Simulation summary

Within r2SCAN, ZrSnS4 (space group P-3m1) (on the lattice of VSnS4) is found to have a calculated E_gap of 0.62 eV.
As2 Ca6 I3 P1 (space group C2/m) was studied in PBEsol, where its formation energy from the elements equals -1.50 eV atom⁻¹.
Within HSE06, F9 Na3 Pb2 Tl2 (space group C2/m) is found to have a calculated smallest direct band-gap energy E_g,dir of 4.27 eV.
Within r²SCAN+U+rVV10, Br3 Cs1 V1 (space group P63/mmc) is found to have a magnetization M of 0.00 μ_B/atom.
Within r2SCAN, Ni1 Sr8 Y1 (space group P-3m1) is found to have a ρ of 2.92 g cm⁻³.
Within GFN1-xTB (tight binding), zinc-blende gallium arsenide (-4.5% equibiaxial strain in (111)) is found to have an E_strained − E_unstrained of 40.07 meV/atom and an average in-plane normal stress (+ tensile, − compressive) of -6.465 GPa.
Within r2SCAN, ordered VGa0.5Al2.5 (space group P4/mmm) is found to have a mean atomic volume of 14.4 Å^3/atom.
Au2 Hg1 P2 (space group Cmcm) was studied in r2SCAN, where its calculated E_gap equals 0.00 eV.
cubic boron arsenide (-1.2% equibiaxial strain in (111)) was studied in GW (G0W0@PBEsol), where its calculated E_gap equals 1.68 eV. As measured, unstrained BAs (cubic (zinc blende), F-43m) has a band gap of 1.82 eV (single crystal, 300 K, UV-visible absorption).
face-centered cubic palladium (-1% equibiaxial strain in (001)) was studied in r2SCAN, where its calculated E_gap equals 0.00 eV. In the lab, unstrained Pd (Fm-3m) shows a band gap of 0 eV (a metal, no gap).
Y2Zn17 (space group R-3m) was studied in r2SCAN, where its mean atomic volume equals 15.4 Å^3/atom. Experiment gives it a volume of 16.07 Å³/atom (diffraction).
Within PBEsol, ordered CuBr0.5Cl0.5 (space group P-4m2) is found to have a shear sound speed (polycrystalline) of 1.535 km s⁻¹ and a Debye temperature from elastic wave velocities of 190.3 K.
Within optB86b-vdW, Rb1 Sb1 Se3 (space group P-1) is found to have a magnetization M of 0.00 μ_B/atom.
Within r²SCAN+rVV10, Li2MgO2 (space group P-3m1) is found to have a ρ of 2.79 g cm⁻³, an E_compound − E_competing phases of 30 meV/atom and a cohesive energy (E_coh) of 4.53 eV atom⁻¹.
Within r2SCAN, GdZnAlGe2 (space group P3m1) is found to have a bulk elastic modulus of 78 GPa.
Ca3Co2O6 (space group C2/m) was studied in r2SCAN, where its magnetization M equals 0.00 μ_B/atom. Experimentally, Ca3Co2O6 (Ca3Co2O6-type chain structure, R-3c) has a saturation moment per atom of 0.4364 μB (magnetization).
Within r²SCAN+U, ilmenite-type manganese metagermanate (space group R-3) is found to have a ρ of 5.57 g cm⁻³. Experimentally, MnGeO3 (orthopyroxene, Pbca) has a density of 4.777 g/cm³ (calculated from lattice constants, X-ray diffraction).
Within vdW-DF-cx, Li1 Nb1 O6 Te1 (space group P312) is found to have a mean atomic volume of 12.4 Å^3/atom.
Within r2SCAN, Nb1 Ta1 Ti1 (space group Fmm2) is found to have a maximum on-site magnetic moment of 0.58 μB, a magnetization of 0.00 T, an abs(P(E_F)) of 0.0 % and an energy by which FM order is favored over the best competing order of -5 meV per magnetic atom.
Mg1 Pd2 Sc1 (space group Fm-3m) was studied in r2SCAN, where its mean atomic volume equals 16.9 Å^3/atom.
Within r2SCAN, H1 P1 Zr1 (space group F-43m) is found to have a ρ of 5.26 g cm⁻³, a cohesive energy (E_coh) of 4.31 eV atom⁻¹ and a N(E_F) of 0.383 per eV per atom.
Within PBEsol+DMFT at 600 K with J = 0.3 eV, La1 Ni1 O3 (space group Pnma) (j: 0.3, double counting: following, kelvin: 600) is found to have a percentage of magnetic-ion-derived states at the poorer edge of the DMFT gap E_g, reported as 0 if E_g is zero or set by a wide band of 0.0 %.
lutetium oxyiodide (space group P4/nmm) was studied in HSE06+D3, where its mean atomic volume equals 21.7 Å^3/atom. Experimentally, it has a volume of 22.80 Å³/atom (293 K, diffraction).
Within AIREBO (force field), cubic diamond (carbon) (+1.6% equibiaxial strain in (001)) is found to have an E_strained − E_unstrained of 10.32 meV/atom and an average in-plane normal stress (+ tensile, − compressive) of 17.65 GPa.
Ca5Ni2O8 (space group Immm) was studied in r²SCAN+U, where its maximum on-site magnetic moment equals 1.72 μB, its magnetization equals 0.00 T and its energy by which FM order is favored over the best competing order equals -1 meV per magnetic atom.
Within r2SCAN, H3 Ni2 Ta2 (space group Pmc21) is found to have a ρ of 12.36 g cm⁻³, an E_compound − E_competing phases of 55 meV/atom, a cohesive energy (E_coh) of 4.77 eV atom⁻¹ and a N(E_F) of 0.37 per eV per atom.
rock-salt calcium sulfide (space group Fm-3m) (uniaxial strain ∥ [001]: +2%) was studied in WC (remark: doubtful), where its effective mass of electrons equals 0.41 m0.
Ge3 Se1 Te2 (space group P3m1) was studied in r2SCAN, where its effective mass of electrons equals 0.21 m0.
Within r²SCAN+U, Mn1 O5 Se1 (space group C2/c) is found to have a ρ of 4.23 g cm⁻³ and an E_compound − E_competing phases of 108 meV/atom.
Within r²SCAN+rVV10, In1 Sn1 (space group P4/mmm) is found to have a DOS near E_F (about ±0.4 eV) of 0.497 states/eV per atom.
Within r2SCAN, Cd1 Rh1 Ti4 (space group P4/mmm) is found to have a bulk elastic modulus of 131 GPa.
Heusler ScCu2Al (lattice parameters set to ScCu2Ga values) was studied in LDA, where its DOS near E_F (about ±0.2 eV) equals 0.375 states/eV per atom, its mean Fermi speed equals 5.692 10⁵ m/s, its G_VRH equals 60.73 GPa, its VRH-averaged elastic modulus E equals 158.8 GPa, its C11 equals 187.9 GPa and its C12 equals 112.2 GPa.